Simulation summary

With r2SCAN+rVV10, we obtain for Cu13Ti5Se16 (I-42m) a density ρ of 5.46 g cm⁻³, an energy above the convex hull of competing phases of 48 meV/atom, a crystal binding energy relative to isolated atoms of 4.21 eV per atom and a density of states at the Fermi energy of 0.06 per eV per atom.
Calculations on PdGa2 (Fm-3m) with DFT-r2SCAN yield a density ρ of 7.87 g cm⁻³, a crystal binding energy relative to isolated atoms of 3.70 eV per atom and a density of states at the Fermi energy of 0.351 per eV per atom.
With DFT-PBEsol, we obtain for rock salt yttrium monoselenide a density ρ of 6.051 g cm⁻³, a ⟨dNN⟩ of 2.845 Å, a cell parameter a of 5.691 Å and an average Se-site bond length (6 nearest neighbors) of 2.845 Å. Experimentally, it has a = 5.75 Å (diffraction).
Calculations on HfNF (Fmmm) with DFT-r2SCAN yield a density ρ of 8.77 g cm⁻³, an energy above the convex hull of competing phases of -52 meV/atom and a crystal binding energy relative to isolated atoms of 6.85 eV per atom.
Calculations on α-titanium silicon carbide with DFT-PBE yield a density ρ of 4.48 g cm⁻³, an energy above the convex hull of competing phases of -25 meV/atom, a crystal binding energy relative to isolated atoms of 6.86 eV per atom and a density of states at the Fermi energy of 0.36 per eV per atom. In experiments on it, the density is 4.48 g/cm³ (hexagonal MAX phase, theoretical density).
Calculations on Th2N2BrCl (P4mm) with DFT-r2SCAN yield a density ρ of 8.14 g cm⁻³, an energy above the convex hull of competing phases of 6 meV/atom and a crystal binding energy relative to isolated atoms of 6.35 eV per atom.
With r2SCAN+rVV10, we obtain for AgSbP2S6 (P-31c) a density ρ of 3.56 g cm⁻³ and a crystal binding energy relative to isolated atoms of 3.44 eV per atom.
With r2SCAN+rVV10, we obtain for LiAgBr2 (Pmc2_1) a density ρ of 4.25 g cm⁻³, an energy above the convex hull of competing phases of 45 meV/atom and a crystal binding energy relative to isolated atoms of 2.98 eV per atom.
Calculations on Ca5Ru9Si4 (R-3m) with DFT-r2SCAN yield a density ρ of 6.63 g cm⁻³, a crystal binding energy relative to isolated atoms of 5.06 eV per atom and a density of states at the Fermi energy of 0.69 per eV per atom.
With r2SCAN+rVV10, we obtain for Au3InBi (P-3m1) a density ρ of 13.47 g cm⁻³, an energy above the convex hull of competing phases of 53 meV/atom, a crystal binding energy relative to isolated atoms of 3.39 eV per atom and a density of states at the Fermi energy of 0.36 per eV per atom.
With r2SCAN+rVV10, we obtain for Bi4As2Te3 (P-3m1) a density ρ of 8.10 g cm⁻³, an energy above the convex hull of competing phases of 26 meV/atom and a crystal binding energy relative to isolated atoms of 2.79 eV per atom.
Calculations on Ca6Rh (P-31m) with r2SCAN+rVV10 yield a density ρ of 2.19 g cm⁻³, an energy above the convex hull of competing phases of 10 meV/atom, a crystal binding energy relative to isolated atoms of 2.89 eV per atom and a density of states at the Fermi energy of 0.66 per eV per atom.
With r2SCAN+U, we obtain for ZnFe2TcO6 (R3) a density ρ of 5.87 g cm⁻³ and an energy above the convex hull of competing phases of 32 meV/atom.
With DFT-r2SCAN, we obtain for CaB2O4 (calcium metaborate) (Ama2) a density ρ of 3.32 g cm⁻³ and a crystal binding energy relative to isolated atoms of 6.58 eV per atom. In experiments on CaB2O4 (calciborite, Pccn), the density is 2.88 g/cm³ (directly measured, natural mineral).
Calculations on perovskite EuRhO3 with DFT-PBE yield a density ρ of 8.28 g cm⁻³, an energy above the convex hull of competing phases of -4 meV/atom, a crystal binding energy relative to isolated atoms of 5.25 eV per atom and a density of states at the Fermi energy of 1.52 per eV per atom.
With DFT-r2SCAN, we obtain for La4Ni2O9 (C222) a density ρ of 7.12 g cm⁻³, an energy above the convex hull of competing phases of 83 meV/atom and a crystal binding energy relative to isolated atoms of 6.18 eV per atom.
Calculations on Mn2CoGe2 (I4/mmm) with DFT-r2SCAN yield a density ρ of 7.69 g cm⁻³, an energy above the convex hull of competing phases of 226 meV/atom, a crystal binding energy relative to isolated atoms of 3.77 eV per atom and a density of states at the Fermi energy of 0.44 per eV per atom.
With DFT-r2SCAN, we obtain for NaEuZnO3 (P6_3mc) a density ρ of 5.84 g cm⁻³, an energy above the convex hull of competing phases of 48 meV/atom and a crystal binding energy relative to isolated atoms of 4.42 eV per atom.
With DFT-r2SCAN, we obtain for W2NiIr4Ga (I4/mmm) a density ρ of 18.65 g cm⁻³, a crystal binding energy relative to isolated atoms of 6.79 eV per atom and a density of states at the Fermi energy of 0.51 per eV per atom.
Calculations on Na3Cr2Ti3O10 (P2/m) with r2SCAN+U yield a density ρ of 4.00 g cm⁻³ and an energy above the convex hull of competing phases of 29 meV/atom.
Calculations on MgSc6S8 (P6_3mc) with DFT-r2SCAN yield a density ρ of 3.21 g cm⁻³, an energy above the convex hull of competing phases of 25 meV/atom, a crystal binding energy relative to isolated atoms of 5.41 eV per atom and a density of states at the Fermi energy of 0.28 per eV per atom.
Calculations on CeNi2Al4Ge2 (P-3m1) with DFT-r2SCAN yield a density ρ of 5.44 g cm⁻³, an energy above the convex hull of competing phases of 13 meV/atom, a crystal binding energy relative to isolated atoms of 4.54 eV per atom and a density of states at the Fermi energy of 0.25 per eV per atom.
Calculations on KAlSe2 (I4/mcm) with DFT-r2SCAN yield a density ρ of 3.55 g cm⁻³, an energy above the convex hull of competing phases of 31 meV/atom and a crystal binding energy relative to isolated atoms of 3.70 eV per atom.
Calculations on Rb2GeTeO6 (P-31c) with r2SCAN+rVV10 yield a density ρ of 5.12 g cm⁻³ and a crystal binding energy relative to isolated atoms of 4.20 eV per atom.
Calculations on KNiPt3O8 (R-3m) with r2SCAN+U yield a density ρ of 6.45 g cm⁻³, an energy above the convex hull of competing phases of 1 meV/atom and a density of states at the Fermi energy of 0.49 per eV per atom.
With r2SCAN+rVV10, we obtain for Ac2CuSnO6 (P21/c) a density ρ of 9.06 g cm⁻³, an energy above the convex hull of competing phases of -28 meV/atom and a crystal binding energy relative to isolated atoms of 5.92 eV per atom.
With vdW-DF-cx, we obtain for Bi4SnTe7 (P-3m1) a density ρ of 7.64 g cm⁻³ and an energy above the convex hull of competing phases of 4 meV/atom.
With r2SCAN+rVV10, we obtain for TlAs (P212121) a density ρ of 8.21 g cm⁻³, an energy above the convex hull of competing phases of 44 meV/atom and a crystal binding energy relative to isolated atoms of 2.69 eV per atom.
With r2SCAN+rVV10, we obtain for β-silver telluride a density ρ of 8.07 g cm⁻³ and a crystal binding energy relative to isolated atoms of 3.03 eV per atom. In the lab, it shows a density of 8.4 g/cm³ (hessite, monoclinic, specific gravity of mineral) and a cohesive energy of 2.82 eV per atom (heats of formation).
With DFT-r2SCAN, we obtain for Mg2RhP (Fm-3m) a density ρ of 4.92 g cm⁻³, a crystal binding energy relative to isolated atoms of 3.34 eV per atom and a density of states at the Fermi energy of 0.337 per eV per atom.
Calculations on K2PtAs2 (Cmcm) (no spin) with DFT-r2SCAN yield a density ρ of 5.00 g cm⁻³ and a crystal binding energy relative to isolated atoms of 3.25 eV per atom.
With DFT-r2SCAN, we obtain for Na4CoO4 (P212121) a density ρ of 3.12 g cm⁻³, an energy above the convex hull of competing phases of 35 meV/atom and a crystal binding energy relative to isolated atoms of 3.75 eV per atom. When Na4CoO4 (triclinic, P-1) is measured, the density is 2.87 g/cm³ (directly measured, not X-ray density).